DFT results

- GaSe [Pmn21]: vdW-DF-cx volume 24 Å³/atom; vs measured: GaSe (P63/mmc): volume 24.13 Å³/atom (diffraction)
- Tl2CaTe2 [R-3m], temperature: 600, bands: hse06, carriers: holes, doping: 19: strained cells' stresses (r²SCAN+rVV10) longitudinal modulus, as AMSET was given it 48 GPa
- Pd2HfIn [Fm-3m]: DFT-r2SCAN superconducting temperature at other mu star (0.10) 4.0 K, superconducting temperature at other mu star (0.16) 2.4 K
- CaHf(BO3)2 [R-3]: DFT-r2SCAN energy above hull 0.0 meV/atom, cohesive energy 6.98 eV/atom, density 4.97 g/cm³, formation energy with spin-orbit coupling -3.196 eV/atom
- Na3LiSe4 [Amm2]: DFT-PBEsol formation energy -0.7 eV/atom
- Sr5Ca3Si4 [Pm]: DFT-r2SCAN elastic constant (C11) 59.5 GPa, elastic constant (C12) 18.2 GPa, elastic constant (C13) 19.3 GPa, elastic constant (C22) 68.0 GPa, elastic constant (C23) 28.4 GPa, elastic constant (C33) 61.7 GPa
- Hf2ZnN [R-3m], +2.4% biaxial strain in the (0001) plane: DFT-HSE06 lowest optical phonon at the zone centre (negative if imaginary) 113.0 cm⁻¹
- FeCr2O4 [I41/amd]: r²SCAN+U mean on site force constant (Fe) 146 N/m, mean on site force constant (Cr) 382 N/m, mean on site force constant (O) 233 N/m
- Ni2In5 [C2/m]: DFT-HSE06 volume 21 Å³/atom
- spodumene (LiAlSi2O6): vdW-DF3-opt2 bulk modulus 140 GPa; vs measured: bulk modulus 123.5 GPa (spodumene, single crystal, 298 K, adiabatic)
- SrCa2As2P [Amm2]: DFT-r2SCAN density 3.561 g/cm³, mean distance to the nearest neighbour 2.722 Å, lattice constant a 5.988 Å, lattice constant b 13.68 Å, lattice constant c 7.937 Å, mean distance from Ca to its 6 nearest neighbours 3.029 Å
- glassy InO (atomic ratio In:O = 40:60), Ni_i defect, mean over sites: DFT-HSE06 (remark: this method missed its lab check; a learned potential made the glass; only 2 of 6 sites gave a value) vertical level above valence band (charge +1 to +2) 1.32 eV, vertical level below conduction band (charge +1 to +2) 0.83 eV
- Ag2PtIn [P4/mmm]: DFT-r2SCAN states at Fermi level with spin-orbit coupling 0.35 per eV per atom
- Mg2Cu2Ga [Immm]: DFT-r2SCAN (remark: metallic, and in good metals electrons carry most of the heat) bulk over shear modulus 2.01, longitudinal sound speed 5.13 km/s, transverse sound speed 2.80 km/s, mean sound speed 3.13 km/s, Debye temperature 369 K, minimum lattice thermal conductivity 0.94 W/(m K)
- interface of AlxGa1−xAs (x = 0.8125) with AlAs1−xPx (x = 0.375) grown on GaAs(110): HSE06 + spin-orbit coupling electron barrier from the first layer into the second -0.221 eV, hole barrier from the first layer into the second 0.246 eV, theoretical first layer's gap 1.961 eV, theoretical second layer's gap 1.986 eV
- Zr2InN [R-3m]: DFT-r2SCAN absorption of a small sphere in water (400 to 700 nm) 14 μm²/μm³, absorption of a small sphere in water (700 to 1350 nm) 4.4 μm²/μm³